First-principles data

Compound	Symmetry	Case	Functional	Remark	Result	experiment
K1 Li1 Te1	#62	-	PET-OMAD-S (machine-learned potential)	-	enthalpy of formation -1.05 eV/atom	-
Bi2 Gd1 Th1	#166	-	DFT-r2SCAN	-	magnetization M 0.00 Bohr magnetons per atom	-
YAg2	Imma	-	DFT-r2SCAN	-	imaginary part of the dielectric constant due to interband transitions at 0.5 eV 87; imaginary part of the dielectric constant due to interband transitions at 0.75 eV 57; imaginary part of the dielectric constant due to interband transitions at 1 eV 40; imaginary part of the dielectric constant due to interband transitions at 1.25 eV 30; imaginary part of the dielectric constant due to interband transitions at 1.5 eV 22; imaginary part of the dielectric constant due to interband transitions at 2 eV 8.4	-
Ca2 Ir3 O8	#166	-	DFT-r2SCAN	-	solar absorptivity of the opaque material 70 %; visible transmittance T$_{vis}$ at a film thickness of 10 nm 96 %; width of the hyperbolic region 0.54 eV; average interband dielectric loss factor ε″ over the 800–2500 nm band 9.4	-
orthorhombic MnFeP	Pnma	(101) surface, ending in MnP over Mn	DFT-r2SCAN	-	workfunction 4.16 eV	-
As2 Ca2 Mg1	#36	-	GW (G0W0 from r2SCAN)	-	calculated band gap 2.45 eV	-
B3 Be1 Mo3 Ta1	#38	-	DFT-r2SCAN	-	average partial charge on tantalum by Bader partitioning 1.36 e; average partial charge on molybdenum by Bader partitioning 0.35 e; average partial charge on beryllium by Bader partitioning 1.22 e; average partial charge on boron by Bader partitioning -1.21 e	-
Cd5 Mg1 S6	#8	-3.6% (010) biaxial strain, out-of-plane dimension fixed	DFT-HSE06	-	calculated minimum direct band gap 2.575 eV	-
Cu1 In1 Se4 Y2	#63	-	r2SCAN+rVV10	-	principal EFG component V$_{zz}$ at the In site 3.28 ×10²¹ V/m²; η$_{Q}$(In) 0.30; In quadrupolar coupling magnitude 61.2 MHz; frequency of the uppermost In NQR line 10.1 MHz	-
Fe6Si2B	P-62m	j: 0.6, double counting: fixed, bands: pbesol, kelvin: 600	PBEsol+DMFT at 600 K with J = 0.6 eV and a fixed double counting	-	spectral weight on magnetic ions normalised to the total at the poorer edge of the DMFT energy gap, assigned 0 if there is no gap or a broad band sets it 0.00 %	-
Cu2 Ni1 Rh1	#12	-	DFT-PBEsol	-	unit-cell parameter a 8.497 angstrom; lattice constant b 2.563 angstrom; unit cell dimension c 4.385 angstrom; D$_{calc}$ 10.23 g/cm3; average nearest-neighbor distance 2.513 angstrom; conventional-cell β 101.0 deg	-
C$_{3}$H$_{10}$Cd$_{2}$N$_{2}$Se$_{2}$	#36	-	r2SCAN+rVV10	-	enthalpy of formation -0.32 eV/atom	-
Ag1 O8 P2 Ru1	#12	T = 300 K	DFT-r2SCAN	-	cubic force at classical thermal amplitudes (% of harmonic) 14; percent 4-phonon contribution to τ⁻¹ of heat-carrying phonons 26; coherence contribution to lattice thermal conductivity in percent 11	-
RbYS$_{2}$(10$\bar{1}$4) [R$\bar{3}$m]/MoSe$_{2}$(0001) [P6$_{3}$/mmc] heterointerface	-	-	r2SCAN+rVV10 with HSE06 band edges	-	valence band offset of RbYS$_{2}$ with respect to MoSe$_{2}$ -0.0258 eV; conduction band offset of RbYS$_{2}$ with respect to MoSe$_{2}$ 1.79 eV	-
Ba4SbAsO	I4mm	121Sb Mössbauer spectrum	r2SCAN+rVV10	-	isomer shift at Sb nuclei (InSb standard) 1.28 mm/s; nuclear quadrupole coupling constant of antimony 2.32 mm/s; principal EFG component V$_{zz}$ at the Sb site -5.28 ×10²¹ V/m²; η$_{Q}$(Sb) 0.00	-
Al8 La1 Zn3	#156	-	MACE-MPA-0 (machine-learned potential)	-	minimum optical phonon frequency ω$_{min}$ at the Γ point (imaginary modes negative) -50.70 cm⁻¹	-
B1 Co2 Ga2 La1	#123	-	DFT (LDA)	doubtful: it includes the strain energy of another functional's geometry	enthalpy of formation -0.49 eV/atom	-
C$_{4}$H$_{9}$B$_{5}$La$_{2}$O$_{15}$	#9	-	r2SCAN+rVV10	-	volume per atom 9.8 Å³ per atom	volume 10.03 Å³/atom (293 K, diffraction)
ScMgAu2Zn2	P-3m1	-	DFT-r2SCAN	-	intraband plasma frequency 5.82 eV; root mean square (RMS) electron velocity on the Fermi surface 7.07 ×10⁵ m/s; ρλ 10.9 ×10⁻¹⁶ Ω m²; lowest Drude plasma frequency 5.55 eV; ω$_{p}$,max 5.95 eV; resistivity scaling figure of merit ρλ for the best axis 10.5 ×10⁻¹⁶ Ω m²	-
Ba2InBi4	I4/mmm	-	r2SCAN+rVV10	-	average partial charge on barium by Bader partitioning 1.21 e; average partial charge on indium by Bader partitioning -0.03 e; average partial charge on bismuth by Bader partitioning -0.60 e	-
Hf5PdSb3	P63/mcm	-	DFT-r2SCAN	-	N(E$_{F}$) with SOC 0.59 per eV per atom	-
Be1 Cd1 O2	#122	-	DFT-r2SCAN	-	Fröhlich α (electrons) 1.28; polaronic binding energy of a conduction electron 85 meV; electron polaron effective mass 0.43 m0; average energy of the polar longitudinal-optic modes 66 meV	-
ordered CdTe$_{0.25}$Se$_{0.75}$	#160	native Te interstitial (Te$_{\mathrm{i}}$), growth conditions giving the lowest defect formation energy	r2SCAN+rVV10 with HSE06 band edges	-	ΔH$_{f}$ (E$_{F}$ = E$_{VBM}$ + E$_{g}$/2) 1.93 eV	-
hollandite-type manganese(IV) oxide	-	-	r2SCAN+U	-	magnetization M 0.00 Bohr magnetons per atom	-